DFT results

Within hybrid DFT (HSE06), Ca2TeBr2 (P-3m1) is found to have a theoretical minimum direct energy gap of 4.08 eV, a theoretical E_gap with SO coupling of 3.12 eV and a theoretical Eg^dir (with SOC) of 3.80 eV.
Within r2SCAN+rVV10 shifted to the HSE06 gap, ordered Cs₂Rb₀.₅K₀.₅As (#187) is found to have a theoretical absorption onset energy minus bandgap of 0.41 eV, a photon energy hν at the 10 per micron onset of direct absorption of 1.47 eV, a direct-transition absorption coefficient α(589 nm) of 50 per μm and a maximum theoretical PV efficiency for a 0.5-micrometer-thick absorber (direct absorption only) of 12.4 %.
Within r2SCAN+U, AlV2O4 (P212121) is found to have a V/N of 10.6 Å^3/atom. When AlV2O4 (Fd-3m) is measured, the volume is 9.82 Å³/atom (diffraction).
K₃InW₂O₉ (#164) was studied in r2SCAN + SOC, where its valence-band spin splitting Δv equals 0.00 meV, its VB spin-splitting coefficient α equals 0.00 eV Å, its split-off gap in the conduction band equals 0.45 eV, its conduction band spin-splitting energy equals 0.00 meV and its conduction-band spin-splitting coefficient α equals 0.00 eV Å.